DFT results

We ran r²SCAN+D3 on amorphous Si12Sb11Te77 (remark: a learned potential made the glass) and found that its formation energy is 0.040 eV/atom.

When Ti on Hf's site in amorphous HfSiO4 (mean over sites) is calculated with HSE06 (remark: this method missed its lab check; a learned potential made the glass), the vertical level above valence band (charge -2 to -1) is 4.35 eV and the vertical level below conduction band (charge -2 to -1) is 1.59 eV.

When Hf2ZrS2Se4 [C2/m] ((001)-plane biaxial strain: -3%) is calculated with DD-RSH-CAM, the calculated band gap is 0.96 eV.

When Hf5Ru6Al [Immm] is calculated with r2SCAN, the plasma frequency is 3.85 eV, the rms Fermi velocity is 7.10 ×10⁵ m/s, the resistivity times mean free path is 24.0 ×10⁻¹⁶ Ω m², the lowest plasma frequency is 3.63 eV, the highest plasma frequency is 4.19 eV and the resistivity times mean free path along best axis is 20.5 ×10⁻¹⁶ Ω m².

When HoVO4 [I41/amd] is calculated with HSE06 (remark: 4f levels left out), the calculated band gap is 4.48 eV. Experimentally, it has a band gap of 3.79 eV (optical absorption).

When ScZrFe [C2/m] is calculated with r2SCAN, the field gradient Vzz (Sc) is -1.50 ×10²¹ V/m², the field gradient's asymmetry (Sc) is 0.18, the quadrupole coupling size (Sc) is 7.97 MHz, the highest NQR line (Sc) is 1.70 MHz, the field gradient Vzz (Zr) is 3.94 ×10²¹ V/m² and the field gradient's asymmetry (Zr) is 0.88.

We ran r2SCAN on ZrMnAu6 [C2/m] and found that its quadrupole coupling size (Mn) is 3.39 MHz and its highest NQR line (Mn) is 0.917 MHz.

We ran HSE06 + spin-orbit coupling on electron carriers in YAg2ScO4 [P-3m1] and found that its Seebeck coefficient at 600 K (doping 1e+18 per cm³) is -539 μV/K, its Seebeck coefficient at 600 K (doping 1e+19 per cm³) is -343 μV/K and its Seebeck coefficient at 600 K (doping 1e+20 per cm³) is -160 μV/K.

When valence-band holes in Ru3Al2Si3 [P-1] is calculated with r²SCAN + spin-orbit coupling (remark: The undoped crystal's own electrons and holes change the coefficient by 10 μV/K or more up to 10¹⁸ per cm³ at 300 K, up to 10¹⁹ at 600 K and up to 10²⁰ at 900 K, and the second set's often at heavier doping and lower temperature too. Those values hang on the gap, and on giving electrons and holes the same relaxation time. HSE06 gives these bands a gap of 0.60 eV), the Seebeck coefficient at 900 K (doping 1e+18 per cm³) is 161 μV/K, the Seebeck coefficient at 900 K (doping 1e+19 per cm³) is 172 μV/K, the Seebeck coefficient at 900 K (doping 1e+20 per cm³) is 183 μV/K and the Seebeck coefficient at 900 K (doping 1e+21 per cm³) is 84 μV/K.

When Np2Sb [P63/mmc] is calculated with r2SCAN, the interband ε2 (3 eV) is 19 and the interband ε2 (5 eV) is 15.

We ran r2SCAN on Ta2Nb2Mn [I4/mmm] and found that its states at Fermi level with spin-orbit coupling is 0.76 per eV per atom and its cohesive energy with spin-orbit coupling is 6.20 eV/atom.

When Mg10Si3O14(OH)4 [Pnn2] is calculated with PBE, the elastic constant C33 is 258 GPa, the elastic constant C44 is 79.4 GPa and the elastic constant C66 is 78.4 GPa.

When Ca2Rh [I4/mmm] is calculated with PBEsol, the elastic constant C13 is 17.57 GPa, the elastic constant C33 is 37.51 GPa, the elastic constant C44 is 13.39 GPa, the Drude plasma energy (mean over directions) is 4.766 eV, the Drude plasma energy (in the basal plane) is 4.729 eV and the Drude plasma energy (along c) is 4.839 eV.

We ran G0W0+BSE on BeH2 [I-42d] (uniaxially strained by -3.6% along [100]) and found that its binding energy of the lowest direct exciton is 0.845 eV, its energy of the lowest bright exciton is 7.976 eV and its refractive index at 589 nm with excitons is 1.811. When unstrained BeH2 (phase not stated) is measured, the refractive index is 1.648 (at 589 nm).

We ran r²SCAN+rVV10 with HSE06 band edges on interstitial H in CuInGeSe4 [I-4] (in the growth that favours it most) and found that its formation energy with Fermi level in mid gap is 1.50 eV.

We ran HSE06 on Te vacancy in Zn4Te3Se [P-43m] and found that its transition level above valence band (+2/0) is 1.03 eV, its transition level below conduction band (+2/0) is 1.05 eV, its transition level above valence band (0/-2) is 1.67 eV and its transition level below conduction band (0/-2) is 0.42 eV.